Measured properties

VRu (P4/mmm, Z = 1, diffraction) | experimental | volume of the conventional unit cell 27.07 Å³